Simulation summary

Q: What does LDA give for orthorhombic nickel monogermanide (space group Pnma, #62) (uniaxial strain ε = -1% along [001])?
A: The theoretical band-gap energy is 0.00 eV.

Task: estimate the r2SCAN result for the Zr-V-Ir compound Zr2V3Ir (space group P63/mmc, #194).
Answer: theoretical band-gap energy 0.00 eV

Task: estimate the HSE06 result for C10H14N4S2 (space group P21/c, #14).
Answer: theoretical band-gap energy 4.27 eV

Q: What does GW (G0W0@r2SCAN) give for titanium(IV) oxide(B)?
A: The theoretical band-gap energy is 4.55 eV.
In experiments on it, the band gap is 3.0 eV (TiO2 (B), n-type).

Q: What does r2SCAN give for scandium trialuminide (ScAl3) (space group I4/mmm, #139)?
A: The theoretical band-gap energy is 0.00 eV.

Task: estimate the HSE06 result for PbO (space group P63mc).
Answer: theoretical band-gap energy 2.09 eV
When PbO (phase not stated) is measured, the band gap is 2.76 eV.

Q: What does HSE06 give for lead(II) titanate (PbTiO3) (space group P21/m, #11)?
A: The theoretical band-gap energy is 4.07 eV.

Task: estimate the HSE06 result for LiBa2GaSe4 (lithium barium gallium selenide) (space group P21/m, #11).
Answer: theoretical band-gap energy 2.60 eV

Q: What does HSE06 give for CuSrSF (space group P4/nmm, #129)?
A: The theoretical band-gap energy is 2.87 eV.
Experimentally, it has a band gap of 3.1 eV.

Q: What does WC give for La2CrCu3P4 (lanthanum chromium copper phosphide) (space group P-4m2, #115)?
A: The theoretical band-gap energy is 0.00 eV.

Task: estimate the HSE06 result for ordered Sc3Mg0.5Zn0.5N (space group R32, #155).
Answer: theoretical band-gap energy 0.00 eV

Task: estimate the HSE06 result for LuBa2PO6 (space group Fm-3m, #225).
Answer: theoretical band-gap energy 6.35 eV

Q: What does r2SCAN give for the Mg-Pd-In compound MgPd6In8 (space group R-3, #148)?
A: The theoretical band-gap energy is 0.00 eV.

Q: What does r2SCAN+rVV10 give for AgSn (space group P21/m)?
A: The theoretical band-gap energy is 0.00 eV.

Q: What does r2SCAN give for the Hf-Zn-Bi compound Hf5ZnBi3 (space group P63/mcm, #193)?
A: The theoretical band-gap energy is 0.00 eV.

Q: What does HSE06 give for MgMnSe2 (magnesium manganese selenide) (space group P-4m2, #115)?
A: The theoretical band-gap energy is 3.46 eV.